First-principles data

Q: What does r²SCAN+rVV10 give for 2H-niobium ditelluride (remark: the magnetic order is undecided)?
A: The total magnetic moment per atom is 0.00 μ_B/atom.

Task: estimate the DFT-r2SCAN result for In3Ga5P2As6 (R3m) (at 2 GPa).
Answer: lattice parameter a 4.044 angstrom, unit-cell edge length c 79.79 angstrom, volumetric mass density 5.309 g cm⁻³, mean nearest-neighbour (NN) spacing 2.450 angstrom, shortest P–neighbor distance in the first coordination shell 2.350 angstrom and largest P–ligand distance in the first coordination shell 2.532 angstrom

Task: estimate the DFT (LDA) result for Hg3S2Se (P31m) (remark: doubtful: it includes the strain energy of another functional's geometry).
Answer: formation energy per atom -0.23 eV/atom

Task: estimate the r²SCAN+SOC result for electrons in BeGeAs2 (I-42d) (remark: The undoped crystal's own electrons and holes change the coefficient by 10 μV/K or more up to 10¹⁸ per cm³ at 900 K, and the second set's often at heavier doping and lower temperature too. Those values hang on the gap, and on giving electrons and holes the same relaxation time. r2SCAN usually makes a gap too narrow. HSE06 gives these bands a gap of 1.19 eV).
Answer: (PF/τ)_max (300 K) 10 ×10¹⁰ W/(m K² s), (PF/τ)_max (600 K) 40 ×10¹⁰ W/(m K² s) and (PF/τ)_max (900 K) 83 ×10¹⁰ W/(m K² s)

Task: estimate the DFT-r2SCAN result for CaCo2As2 (I4/mmm).
Answer: unscreened Drude ħω_p 4.18 eV, minimum unscreened plasma energy over polarizations 3.91 eV, first (lowest) plasmon energy 17.78 eV, localised surface plasmon Q factor (−ε_1/ε_2) for 633 nm light 0.01, solar absorptance α_s (opaque) 49 % and visible transmittance T_vis at a film thickness of 10 nm 34 %
Experimentally, it has a plasma energy of 3.22 eV (single crystal, in the basal plane, 300 K, ab-plane reflectance).

Q: What does PBEsol+DMFT give for Zr2NbN (P63/mmc)?
A: The largest paramagnetic-state d-shell local moment at long times is 0.176 μ_B, the largest instantaneous d-shell magnetic moment is 1.798 μ_B and the quasiparticle mass enhancement is 1.071.

Task: estimate the DFT-r2SCAN result for ScRhPd2 (P4/mmm).
Answer: lightness in the CIE L*a*b* color space 76, a* coordinate in CIELAB color space 0.00, b* value -11 and CIELAB chroma C* 11

Task: estimate the DFT-r2SCAN result for Mg3Cu4Ge4 (Immm).
Answer: electric field gradient V_zz at Cu -1.61 ×10²¹ V/m², Cu quadrupolar asymmetry parameter η_Q 0.60, unsigned quadrupole coupling constant (QCC) of Cu 8.54 MHz and highest Cu NQR frequency 4.52 MHz

Q: What does DFT-HSE06 give for K4Cu3MgF12 (Cmmm)?
A: The theoretical E_g is 1.54 eV.

Task: estimate the HISS+SOC result for NaSnH (P21/m).
Answer: theoretical minimum direct energy gap 0.494 eV and harmonic mean of the directional hole effective masses 0.159 m₀

Q: What does DFT-r2SCAN give for HfB2 on AlSb(001)?
A: The interfacial energy is 2.35 J m⁻².

Task: estimate the r²SCAN+rVV10 result for Ca5Bi2 (C2/c).
Answer: cell volume per atom 35.0 Å^3/atom

Task: estimate the Boltzmann equation in r²SCAN+U result for Li4CrSbO6 (C2).
Answer: relative contribution of phonon coherences to the lattice thermal conductivity at 300 K (BTE, r2SCAN+U) 13.93 % and mean relative phonon linewidth at 300 K (BTE, r2SCAN+U) 5.40 %

Q: What does r²SCAN+U give for Cs2V5O13 (I4mm)?
A: The gravimetric heat capacity at constant volume (298 K) is 0.508 J/g·K.

Q: What does DFT-r2SCAN give for NiAuSb4 (P2_1/c)?
A: The DOS at the Fermi level is 0.49 per eV per atom.

Task: estimate the DFT-r2SCAN result for AlWO2Cl4 (C2/m).
Answer: maximum atomic magnetic moment μ_max 0.37 μ_B, saturation magnetic polarisation J_s 0.00 T and energy gain of the FM state over the most stable alternative spin configuration -6 meV per magnetic atom

Q: What does CAM-B3LYP give for pyrite-type cobalt phosphosulfide?
A: The theoretical E_g is 4.77 eV.
In the lab, CoPS (pyrite-type derivative, tetragonal) shows a band gap of 0.4 eV (298 K).

Task: estimate the PBEsol, with the gap widened to HSE06's result for ZrPtGe (F-43m) (carriers: holes).
Answer: ε_∞ (scissor-corrected to the HSE06 gap) 16.1 and static dielectric constant with the band gap corrected to the HSE06 value 19.8

Q: What does r²SCAN+rVV10 give for Sr3Y3MgS8 (R-3m)?
A: The reflectivity at 450 nm is 15 %, the reflectivity at 550 nm is 12 %, the reflectivity at 633 nm is 10 % and the reflectivity at 650 nm is 9 %.

Q: What does DFT-HSE06 give for SrMo6S8 (R-3)?
A: The electron band mass is 0.93 m₀.

Q: What does DFT-r2SCAN give for lithium metagermanate (Cmc2_1) (remark: signs depend on the cell's orientation)?
A: The r33 (electronic contribution) is 0.23 pm/V, the r42 (electronic contribution) is -0.09 pm/V, the r13 (electronic contribution) is 0.20 pm/V, the r23 (electronic contribution) is -0.09 pm/V and the r51 (electronic contribution) is 0.19 pm/V.

Task: estimate the DFT-r2SCAN result for Y6In2C (Fm-3m).
Answer: number of interstitial electrons per formula unit 0.62

Task: estimate the DFT-r2SCAN result for the (104) face of Sr4Mg3Ag (P4/mmm) (outermost layer Sr4Mg3Ag, subsurface Sr4Mg3Ag).
Answer: Δz of surface Sr (positive away from the slab center) 0.00 angstrom, Δz of surface Mg (positive away from the slab center) -0.12 angstrom and Δz of surface Ag (positive away from the slab center) -0.36 angstrom

Task: estimate the r²SCAN+rVV10 result for Rh2OS2 (R3m).
Answer: formation energy per atom -0.52 eV/atom

Q: What does DFT-HSE06 give for the (11-20) face of Pt2Sn3 (R-3c) (slab thickness = 10.2 Å)?
A: The work function is 4.20 eV.

Q: What does an optimally tuned hybrid with spin-orbit coupling give for KCu3S2 (C2/m) (on the r2SCAN structure)?
A: The theoretical E_g is 1.75 eV.
Experimentally, it has a band gap of 1.46 eV (powder, UV-vis absorption).

Task: estimate the r²SCAN shifted to the HSE06 gap result for Ba2AcSbO6 (R-3).
Answer: ordinary index n_o at 589 nm (E ⊥ c) 1.97 and refractive index for 589 nm light polarised parallel to the c-axis 1.95

Task: estimate the DFT-r2SCAN result for palladium metaarsenate (Pmna).
Answer: B/G ratio 1.80, compressional wave velocity 3.33 km/s, shear wave velocity 1.88 km/s, mean sound velocity v_m 2.10 km/s, Debye characteristic temperature 253 K and minimum lattice contribution to the thermal conductivity 0.65 W/(m·K)

Q: What does DFT-r2SCAN give for LaCuO3 (R-3c)?
A: The La 5d electron count per atom (filled states) is 1.1, the occupied La 5d band centre relative to the VBM is -3.06 eV, the La 4f electron count per atom (filled states) is 0.2, the occupied La 4f band centre relative to the VBM is -2.23 eV, the Cu 3d electron count per atom (filled states) is 8.9 and the occupied Cu 3d band centre relative to the VBM is -3.67 eV.

Task: estimate the DFT-r2SCAN result for ErPdAl (Pnma).
Answer: critical temperature T_c (Coulomb pseudopotential μ* = 0.10, 4f moments excluded) 0.12 K and critical temperature T_c (Coulomb pseudopotential μ* = 0.16, 4f moments excluded) 0.00 K

Q: What does DFT-r2SCAN give for NbAu2 (P6/mmm) (at 12 GPa)?
A: The density of states within about 0.2 eV of the Fermi energy is 0.272 states/eV per atom and the mean Fermi velocity ⟨v_F⟩ is 6.997 10⁵ m/s.

Q: What does r²SCAN+rVV10 give for monoclinic SrNb2O6(010)/cubic BP(110)?
A: The work of separation is 1.07 J m⁻², the minimum atom–atom distance between film and substrate is 1.41 angstrom and the potential step due to the interface dipole is -1.71 eV.